Compound & Space group & Case & Method & Remark & EPC constant λ & Electronic mean free path at T = 300 K [nm] & expt. \\
\hline
Li$_2$AlZn & F-43m, cubic & 1/1 superlattice & PBEsol & - & 0.302 & 18.32 & - \\
elemental lithium (Li) & Im-3m, cubic & pressurized to 0.5 GPa & r2SCAN & - & 0.454 & 12.68 & Li (phase not stated) at ambient pressure: electron–phonon coupling constant 0.4 (recommended thermodynamic lambda) \\
body-centered cubic molybdenum & - & pressurized to 15 GPa & r2SCAN & - & 0.403 & 14.59 & Mo (bcc, Im-3m) at ambient pressure: electron–phonon coupling constant 0.41 (by McMillan's formula, from McMillan equation with mu* = 0.13) \\
fcc gold & - & - & r2SCAN & - & 0.208 & 30.54 & electron–phonon coupling constant 0.13 (femtosecond pump-probe reflectivity) \\
TaWN2 & Imm2 & - & r2SCAN & - & 0.731 & 4.413 & - \\
bcc columbium & - & pressurized to 20 GPa & PBEsol & doubtful & 1.260 & 3.437 & Nb (Im-3m) at ambient pressure: electron–phonon coupling constant 0.97 (empirical, from tunnelling or Tc measurements) \\
rock-salt ScS & Fm-3m & +2.25% uniaxial strain along [110], other dimensions held & PBEsol & - & 0.932 & 2.593 & unstrained ScS (rocksalt, Fm-3m): electron–phonon coupling constant 0.61 (ceramic, by McMillan's formula, specific heat with McMillan formula) \\
rock-salt lanthanum monotelluride & Fm-3m, cubic & - & r2SCAN & - & 0.504 & 4.846 & - \\
CrB-type niobium monoboride & Cmcm, orthorhombic & - & PBEsol & - & 0.231 & 17.04 & - \\
rock-salt hafnium(IV) carbide & - & - & PBEsol & - & 0.176 & 24.07 & - \\
D022 niobium trialuminide & - & uniaxial [110] strain of +2% & PBEsol & doubtful & 0.075 & 41.24 & - \\
BaAu2 & P6/mmm & +1% biaxial strain in the (10-10) plane & PBEsol & - & 0.311 & 12.31 & - \\
Cu & Fm-3m & at 12 GPa & PBEsol & - & 0.105 & 45.90 & Cu (Fm-3m) at ambient pressure: electron–phonon coupling constant 0.08 (femtosecond pump-probe reflectivity) \\
WMoIrPt & Pmm2 & on the lattice of WMoIrCu & PBEsol & - & 0.264 & 11.15 & - \\
ditantalum silicide (Ta$_2$Si) & I4/mcm, tetragonal & under biaxial strain of +3% in the (110) plane, other dimensions fixed & PBEsol & - & 0.437 & 4.091 & - \\
fluorite-type ScH2 & Fm-3m & - & PBEsol & - & 0.248 & 11.52 & - \\
L12 Pt$_3$In & Pm-3m, cubic & - & PBEsol & - & 0.398 & 5.775 & - \\
fluorite-type PtGa2 & Fm-3m & +2% biaxial strain in the (110) plane & r2SCAN & - & 0.707 & 7.718 & - \\
CrB-type calcium monosilicide & - & pressurized to 6 GPa & PBEsol & - & 0.240 & 9.102 & - \\
CsCl-type ScMg & - & - & PBEsol & - & 0.337 & 4.191 & - \\
fcc platinum & - & under +3.6% shear between [110] and [001] & r2SCAN & - & 0.696 & 5.228 & unstrained Pt (Fm-3m): electron–phonon coupling constant 0.6 (empirical, from tunnelling, Tc and specific heat) \\
Nb3Os & Pm-3n & on the lattice of Mo3Os & PBEsol & - & 0.405 & 6.392 & - \\
rock-salt NbC & Fm-3m & at 3 GPa & PBEsol & - & 0.779 & 4.297 & NbC (NaCl type, Fm-3m) at ambient pressure: electron–phonon coupling constant 0.7 (by McMillan's formula, derived from measured Tc and Debye temperature) \\
rock-salt scandium monophosphide & Fm-3m, cubic & - & PBEsol & - & 0.120 & 29.98 & - \\